{"compound": "ScRe2", "space_group": "P63/mmc", "method": "r2SCAN+rVV10", "density [g/cm^3]": 13.57, "energy above the lowest-energy combination of other phases [meV per atom]": -162, "atomisation energy per atom [eV/atom]": 7.09, "electronic density of states at the Fermi level N(E_F) [per eV per atom]": 0.66}
{"compound": "KH4Cl5", "space_group": "#109", "system": "gap: HSE06", "method": "the Bethe-Salpeter equation (on r2SCAN's bands)", "lowest singlet exciton binding energy from the Bethe–Salpeter equation [eV]": 2.118, "first bright exciton energy above S_1 [meV]": 197, "singlet–triplet exchange splitting of the lowest exciton [meV]": 724.4}
{"compound": "AlTeBr", "space_group": "#29", "method": "r2SCAN+rVV10", "E_f [eV/atom]": -0.85}
{"compound": "HfSSe", "system": "2D sheet, +1.6% biaxial strain in its plane", "method": "PW91", "lowest q = 0 optical phonon frequency ν_opt (minus sign if imaginary) [1/cm]": 100.1}
{"compound": "potassium diiodoargentate", "space_group": "#140", "method": "r2SCAN+rVV10", "E_f [eV/atom]": -0.98}
{"compound": "ScSbTe", "space_group": "#129", "system": "no spin", "method": "r2SCAN", "E_f [eV/atom]": -0.97}
{"compound": "Pt-Be compound PtBe", "space_group": "#198", "method": "r2SCAN", "average interband ε_2 from 800 to 2500 nm": 36.1, "average C_abs/V of a small sphere in water (λ = 700–1350 nm) [μm² per μm³]": 4.7, "average C_abs/V of a small sphere in water (λ = 400–700 nm) [μm² per μm³]": 15.2}
{"compound": "Zr-Ga compound ZrGa4", "space_group": "#139", "system": "no spin", "method": "PBE", "average volume per atom [Å3/atom]": 18.0}
{"compound": "scandium iridium arsenide (ScIrAs)", "space_group": "#189", "method": "r2SCAN", "density [g/cm^3]": 10.53, "energy above the lowest-energy combination of other phases [meV per atom]": 18, "atomisation energy per atom [eV/atom]": 5.74, "electronic density of states at the Fermi level N(E_F) [per eV per atom]": 0.53}
{"compound": "Sc2Sr3O5I2", "space_group": "#199", "method": "r2SCAN+rVV10, averaged at 300 K", "direction-averaged hole mass [m_e]": 2.15}
{"compound": "AlBNAs", "space_group": "R3m", "method": "SCAN", "directionally averaged hole effective mass (harmonic mean) [m_e]": 0.305}
{"compound": "Nb6Co4Al3", "space_group": "C2/m", "method": "r2SCAN", "total magnetic moment per atom [μ_B/atom]": 0.00}
{"compound": "InBa3Se4Cl", "space_group": "#140", "method": "r2SCAN+rVV10", "E_f [eV/atom]": -2.06}
{"compound": "calcium germanide (CaGe)", "space_group": "#63", "method": "PBE", "electronic DOS in a window of about ±0.2 eV centered on the Fermi energy [states/eV per atom]": 0.429, "Fermi-surface average of v_F [10⁵ m/s]": 4.311}
{"compound": "Mo2KCl4F3", "space_group": "#5", "method": "HSE06", "calculated direct gap E_g^dir [eV]": 3.76}
{"compound": "NaCl-type lithium iodide", "system": "+2% uniaxial strain along [001]", "method": "PBEsol", "density [g/cm^3]": 4.279, "mean NN distance [Å]": 2.938, "minimum first-shell coordination distance d_min of I [Å]": 2.938, "longest center-to-vertex distance in the I coordination polyhedron [Å]": 3.009, "mean strain normal to the load axis [%]": -0.424, "observed": "unstrained LiI (Fm-3m): density 4.08 g/cm³ (298 K, Eu-activated)"}
{"compound": "Y-Ir-Ga compound Y3Ir4Ga4", "space_group": "#71", "method": "r2SCAN", "bulk elastic modulus [GPa]": 136}
{"compound": "KTaP2O8", "space_group": "#12", "method": "r2SCAN+rVV10", "remark": "without LO-TO splitting", "highest Γ-point phonon frequency [1/cm]": 1299}
{"compound": "Ga3P2Sb", "space_group": "#119", "method": "PW91+SOC", "conduction-band effective mass [m_e]": 0.07}
{"compound": "barium iridium phosphide (BaIr2P2)", "space_group": "#139", "method": "r2SCAN+rVV10", "total magnetic moment per atom [μ_B/atom]": 0.00}
{"compound": "zincblende gallium antimonide", "system": "-2% uniaxial strain along [001]", "method": "PBEsol", "bulk elastic modulus [GPa]": 54, "observed": "unstrained GaSb (zincblende, F-43m): bulk modulus 57 GPa"}
{"compound": "Hf3ZrC2N2", "space_group": "Pm", "system": "neutral N vacancy (next to 5 Hf and 1 Zr), 32-atom cell", "method": "LDA", "electronic DOS in a window of about ±0.4 eV centered on the Fermi energy [states/eV per atom]": 0.234}
{"compound": "lithium barium cadmium phosphide (Li3BaCd2P3)", "space_group": "#160", "method": "the Wannier-Mott model (on r2SCAN's masses and permittivity)", "a_exc (Wannier-Mott) [Å]": 51.9, "exciton binding energy E_b (Wannier–Mott model) [eV]": 0.015}
{"compound": "TiGeTe6", "space_group": "C2/m", "method": "HSE06", "calculated band gap [eV]": 0.59}
{"compound": "ThCCl", "space_group": "#12", "method": "HSE06+D3", "calculated band gap [eV]": 0.00}
{"compound": "CaGeSe2", "space_group": "#11", "method": "r2SCAN", "density [g/cm^3]": 3.79, "energy above the lowest-energy combination of other phases [meV per atom]": 51, "atomisation energy per atom [eV/atom]": 3.98}
{"compound": "TaLiO2F2", "space_group": "#119", "method": "r2SCAN+rVV10", "density [g/cm^3]": 6.02, "energy above the lowest-energy combination of other phases [meV per atom]": 36, "atomisation energy per atom [eV/atom]": 6.14}
{"compound": "AlB2-type tantalum diboride", "method": "PET-OMAD-S (machine-learned potential)", "bulk elastic modulus [GPa]": 268, "observed": "bulk modulus 336.3 GPa (AlB2-type hexagonal, powder, equation of state from high-pressure X-ray diffraction)"}
{"compound": "Ta-Nb compound Ta2Nb", "space_group": "#69", "method": "linear response in PBEsol", "electron-phonon coupling constant λ": 1.04}
{"compound": "Hf2CN", "space_group": "#160", "method": "r2SCAN", "electronic DOS in a window of about ±0.2 eV centered on the Fermi energy [states/eV per atom]": 0.299, "Fermi-surface average of v_F [10⁵ m/s]": 5.545, "Drude ħω_p (rms average over x, y and z) [eV]": 4.255, "bare in-plane plasma frequency ω_p,ab [eV]": 4.147, "ω_p ∥ c [eV]": 4.463, "(ρλ)_avg over directions [10⁻¹⁶ Ω m²]": 16.51}
{"compound": "Sm(OH)S·H2O", "space_group": "#6", "method": "vdW-DF-cx", "density [g/cm^3]": 4.59}
{"compound": "Y-Rh-Ga compound Y2Rh3Ga", "space_group": "#166", "method": "r2SCAN, from the Fermi surface", "mean plasma frequency [eV]": 3.92}